DFT results

| formula | symmetry | case | experiment | method | result |
|---|---|---|---|---|---|
| Na2S2O7 | P1 | - | Na2S2O7 (P-1): density = 2.658 g/cm³ | DFT-PBEsol | mass density 2.30 g/cm³ |
| rhombohedral Ba3MnFe2O9 | R3m | - | - | DFT-r2SCAN | mass density 6.12 g/cm³; energy relative to competing phases 12 meV per atom; E_coh per atom 5.32 eV/atom |
| (1 0 0) orthorhombic K2Au3 surface | Immm | d_slab = 4.8 Å | - | DFT-PBEsol | vacuum work function 3.55 eV |
| monoclinic tantalum diselenide | C2/m | - | TaSe2 (P63/mmc): volume = 21.67 Å³/atom (diffraction) | DFT-PBE | mean atomic volume 25.6 Å3/atom |
| tetragonal Zr2Ag | I4/mmm | +0.75% (001) biaxial strain | - | PET-OMat-S (machine-learned potential) | strain energy Es 0.628 meV per atom; mean in-plane stress (negative in compression) 0.632 GPa |
| Rh2ZnH2 | I4/mmm | - | - | DFT-r2SCAN | heat of formation -0.18 eV/atom |
| ZrO2 | P42/nmc | (100) surface, 8.9 Å film | bulk ZrO2 (tetragonal, P42/nmc): band gap = 5.8 eV | HSE06@PBE | calculated energy gap 4.91 eV |
| orthorhombic CsBeH3 | Pmmn | - | - | r²SCAN+rVV10 | mass density 2.86 g/cm³; energy relative to competing phases 134 meV per atom; E_coh per atom 2.54 eV/atom |